DFT results

- ScAuGa (space group P63mc): DFT (PBEsol) volume 18 Å³ per atom
- ordered Cd₀.₅Zn₀.₅ (space group No. 227): DFT (LDA) volume 17 Å³ per atom
- K₃AuO (potassium auride oxide) (space group No. 221), pressure: 4.5 GPa: DFT (PBE) volume 26 Å³ per atom [measured: K3AuO (Pm-3m) at ambient pressure: volume 28.78 Å³/atom (diffraction)]
- Fe2CoGa (space group F-43m): DFT (r2SCAN) volume 12 Å³ per atom [measured: Fe2CoGa (Fm-3m): volume 11.99 Å³/atom (diffraction)]
- AlB₂N₃ (space group No. 119), under biaxial strain of -1% in the (100) plane: DFT (LDA) volume 7 Å³ per atom
- CaK₂O₆Te₂ (space group No. 166): DFT (r2SCAN) volume 18 Å³ per atom
- SrIrH7 (space group P21/m): r2SCAN+rVV10 volume 10 Å³ per atom
- Cd₂Pr (space group No. 227): DFT (PBE) volume 26 Å³ per atom [measured: Cd2Pr (P-3m1): volume 25.29 Å³/atom (diffraction)]
- GeIrLiNi (space group No. 216): DFT (r2SCAN) volume 12 Å³ per atom
- ordered W₀.₅Mo₀.₅O₂ (space group No. 8): CHGNet 0.3.0+D3(BJ) (machine-learned potential) volume 12 Å³ per atom
- LuSe₄V (space group No. 141): DFT (PBEsol) volume 26 Å³ per atom
- wurtzite BeO (space group P63mc), -1.5% biaxial strain in the (0001) plane: DFT (r2SCAN) volume 7 Å³ per atom [measured: unstrained BeO (P63mc): volume 6.90 Å³/atom (diffraction)]
- NaBiS2 (space group R-3m): revTPSS volume 24 Å³ per atom
- LaAuSn (space group P-6m2): DFT (r2SCAN) volume 27 Å³ per atom
- MgSeO₄ (magnesium selenate) (space group No. 63): DFT (PBE) volume 13 Å³ per atom
- YbPdAl2 (space group Cmcm): DFT (r2SCAN) volume 19 Å³ per atom
- BaP₂Th (space group No. 166): hybrid DFT (HSE06) volume 30 Å³ per atom
- AlSbO₄ (aluminium antimonate) (space group No. 82): r2SCAN+rVV10 volume 18 Å³ per atom
- Li₃PtTl (space group No. 160): DFT (PBEsol) volume 16 Å³ per atom
- GeIBr (space group Pmmn): rev-vdW-DF2 volume 33 Å³ per atom
- CsCuO₂ (space group No. 63): DFT (PBE) volume 23 Å³ per atom [measured: volume 21.59 Å³/atom (diffraction)]
- NiVO4 (space group C2/c): r2SCAN+U volume 11 Å³ per atom
- AuGeLa (space group No. 186), +0.8% axial strain in the [0001] direction: DFT (r2SCAN) volume 24 Å³ per atom [measured: unstrained AuGeLa (P63mc): volume 23.45 Å³/atom (diffraction)]
- Cu₄Lu₃Si₄ (space group No. 71): r2SCAN+rVV10 volume 16 Å³ per atom
- MoO₃ (molybdic oxide) (space group No. 9): r2SCAN+rVV10 volume 16 Å³ per atom [measured: MoO3 (Pnma): volume 12.69 Å³/atom (diffraction)]
- BaSrMn4N4 (space group P4/mmm): DFT (r2SCAN) volume 14 Å³ per atom
- ordered Mg₀.₇₅Cd₀.₂₅Se (space group No. 215): PET-OMat-S+D3(BJ) (machine-learned potential) volume 27 Å³ per atom
- graphite (carbon) (space group No. 194): rev-vdW-DF2 volume 9 Å³ per atom [measured: volume 8.82 Å³/atom (diffraction)]
- Cl₁₀Co₂Tl₅ (space group No. 3): r2SCAN+U volume 31 Å³ per atom
- AsHgSi₇Tl (space group No. 156): r2SCAN+rVV10 volume 23 Å³ per atom
- Al₄IrSi (space group No. 140): DFT (r2SCAN) volume 16 Å³ per atom
- Bi₂S₁₃Zr₅ (space group No. 166): r2SCAN+rVV10 volume 24 Å³ per atom